Calculated properties

Calculations on tetragonal CaMnPF(102) surface (space group P4/nmm) with r²SCAN yield a surface ionization energy of 3.46 eV.
Calculations on the (110) surface of Ca4P2Te (space group I-42d) (ending in half a plane of Te over Ca, from the bulk band edges) with r²SCAN+rVV10 yield a surface ionization energy of 4.20 eV.
With r²SCAN+U, we obtain for the (11-20) surface of InAlVF6 (space group P312) (ending in F over F, from the bulk band edges) a surface ionization energy of 4.46 eV.
With r²SCAN+D3(BJ), we obtain for hexagonal KYO2(11-20) surface (space group P63/mmc) (6.9 Å thick film) a surface ionization energy of 3.47 eV.
With LDA, we obtain for orthorhombic Sr3In2P4(001) surface (space group Pnnm) (8.6 Å thick film) a surface ionization energy of 4.17 eV.
Calculations on trigonal Y2CF2(11-20) surface (space group P-3m1) (7.3 Å thick film) with PBEsol yield a surface ionization energy of 3.04 eV.
With PBEsol, we obtain for tetragonal Hg2STe(110) surface (space group I-42d) (8.8 Å thick film) a surface ionization energy of 5.20 eV.
With r²SCAN, we obtain for double perovskite Sr2CuTeO6(100) surface (2 O termination above Sr2CuTeO2, from the bulk band edges) a surface ionization energy of 5.89 eV.
Calculations on the (100) surface of Ba2InSbO6 (space group Fm-3m) (ending in O over 2 Ba, from the bulk band edges) with r²SCAN yield a surface ionization energy of 4.15 eV.
With r²SCAN+rVV10, we obtain for rhombohedral SrCaSeS(10-17) surface (space group R3m) (half a plane of Se termination above Sr, from the bulk band edges) a surface ionization energy of 5.37 eV.
Calculations on monoclinic C4H8CuN4O8(11-1) surface (space group C2/c) (O (out of HO3) termination above N, H, O, HO2 (out of HO3) and H, from the bulk band edges) with HSE06 yield a surface ionization energy of 8.21 eV.
With r²SCAN, we obtain for the (110) surface of SnSeTe (space group C2/m) (3.8 Å film) a surface ionization energy of 6.00 eV.
With r²SCAN+rVV10, we obtain for orthorhombic Li2ZnTe2(010) surface (space group Fdd2) a surface ionization energy of 5.81 eV.
Calculations on monoclinic Rb8ZrMo6O24(11-1) surface (space group C2/m) (half a plane of O termination above O, from the bulk band edges) with HSE06 yield a surface ionization energy of 6.93 eV.
Calculations on the (10-11) surface of BaFe4O7 (space group P63/m) (ending in half a plane of O over Ba (out of BaO2), 2 O (out of BaO2), Fe, Fe, O, half a plane of O and Fe, from the bulk band edges) with r²SCAN+U yield a surface ionization energy of 5.78 eV.
Calculations on orthorhombic BaMn2O3(011) surface (space group Immm) (half a plane of Ba termination above O, from the bulk band edges) with r²SCAN+U yield a surface ionization energy of 2.35 eV.
Calculations on the (010) surface of C6H10Cu2N20 (space group P21/c) (ending in H over NH2, from the bulk band edges) with HSE06 yield a surface ionization energy of 6.20 eV.
Calculations on orthorhombic BaCu2Ge2O7(100) surface (space group Pnma) (O termination above BaGe2, 2 O and 4 O, from the bulk band edges) with r²SCAN yield a surface ionization energy of 5.13 eV.
With r²SCAN, we obtain for orthorhombic Rb2As3(101) surface (space group Fddd) a surface ionization energy of 3.02 eV.
Calculations on orthorhombic CaAgPO4(112) surface (space group Cmcm) (O termination above O, from the bulk band edges) with HSE06 yield a surface ionization energy of 6.59 eV.
Calculations on tetragonal CaSnO2S(100) surface (space group P4mm) (CaO termination above SnOS, from the bulk band edges) with HSE06 yield a surface ionization energy of 4.63 eV.
With BEEF-vdW, we obtain for neutral Tl_I in a sheet of AcTlI (cell size N_atoms = 24) an ionization energy of 3.94 eV.
Calculations on the (100) surface of SrZrO3 (space group Pnma) (ending in 2 O over SrO, from the bulk band edges) with HSE06 yield a surface ionization energy of 7.22 eV.
Calculations on triclinic SbOF3(001) surface (space group P-1) (F termination above F and SbF, from the bulk band edges) with r²SCAN+rVV10 yield a surface ionization energy of 10.21 eV.
Calculations on tetragonal SrSnO3(001) surface (space group I4/mcm) (SnO2 termination above SrO, from the bulk band edges) with r²SCAN yield a surface ionization energy of 5.98 eV. Measurements on SrSnO3 (Pnma) find a surface ionisation energy of 8.024 eV (film, 11 nm, in situ UPS).
With r²SCAN, we obtain for the (10-14) surface of Y2CSe (space group R-3m) a surface ionization energy of 3.78 eV.
Calculations on the (100) surface of Cu3Sn(PO4)4 (space group Pm) (ending in 3 O over O, from the bulk band edges) with r²SCAN yield a surface ionization energy of 7.54 eV.
With r²SCAN+rVV10, we obtain for orthorhombic BaS3(001) surface (space group P21212) (S termination above S and BaS, from the bulk band edges) a surface ionization energy of 5.71 eV.
Calculations on the (001) surface of Pb2CdS3 (space group Cmcm) (5.8 Å film) with r²SCAN+SOC yield a surface ionization energy of 4.83 eV.
Calculations on a film, in (11-20) orientation, of HgAsP (ca. 9 Å thick, in the ordered crystal's own setting, outermost P sites occupied by Bi) with HSE06 yield an ionization energy of 4.22 eV.
Calculations on orthorhombic Ag2CdSiSe2Te2(110) surface (space group Fmm2) (9.1 Å thick film) with HSE06 yield a surface ionization energy of 5.66 eV.
Calculations on monoclinic LiLa2IrO6(011) surface (space group P21/c) (2 Li termination above O, from the bulk band edges) with HSE06 yield a surface ionization energy of 4.33 eV.